Simulation summary

Compound & Symmetry & Case & Theory & Remark & Result & observed \\
\hline
ZrSe3 & P21/m & +2% uniaxial strain along [010] & r2SCAN+D3(BJ) & - & average volume per atom 24.2 A^3/atom & unstrained ZrSe3 (P21/m): volume = 23.74 Å³/atom (diffraction) \\
amorphous Si69Ca22Al9 oxynitride with 62% N & - & - & r2SCAN+rVV10 & a learned potential made the glass & gravimetric density 2.914 g/cc; Young's modulus (Y) 143.147 GPa; average coordination number of the cations 4.487; avg. bond length 1.961 Å; energy of formation -1.884 eV per atom & - \\
Zr2NbSi2 & #127 & - & r2SCAN meta-GGA & - & Drude plasma energy ħΩ_p 3.62 eV; rms Fermi velocity ⟨v_F²⟩^(1/2) 5.02 ×10⁵ m/s; product of electrical resistivity ρ and carrier mean free path λ 19.3 ×10⁻¹⁶ Ω m²; min. plasma freq. 3.33 eV; maximum plasma energy ħω_p 3.75 eV; resistivity × MFP along the best axis 18.2 ×10⁻¹⁶ Ω m² & - \\
Cs2LuScS4 & #164 & - & r2SCAN+rVV10 shifted to the HSE06 gap & - & refractive index perpendicular to the c axis at 589 nm 2.36; nc(589 nm) 2.28 & - \\
HfAgB & #63 & - & r2SCAN meta-GGA & - & density of states at the Fermi level with spin-orbit coupling 0.26 per eV per atom & - \\
CuPtF6 & #2 & neutral F vacancy defect, site 2i at 0.42 0.7 0.87, F-rich & r2SCAN meta-GGA & - & formation energy of the unrelaxed defect 3.30 eV; Δμ_tot -1 Bohr magnetons & - \\
SrAl4S7 & #15 & +2% uniaxial strain along [010], other dimensions held & r2SCAN meta-GGA & - & lowest zone-centre optic mode frequency (negative when imaginary) 43.01 cm-1; ε∞ (isotropic average) 4.084; long-wavelength refractive index n∞ averaged over polarisation directions 2.021 & - \\
LaGdNi4In2 & #25 & - & r2SCAN meta-GGA & - & mean Bader basin volume V_Bader of La 21.8 Å^3; mean Bader basin volume V_Bader of Gd 18.4 Å^3; mean Bader basin volume V_Bader of Ni 14.3 Å^3; mean Bader basin volume V_Bader of In 25.6 Å^3 & - \\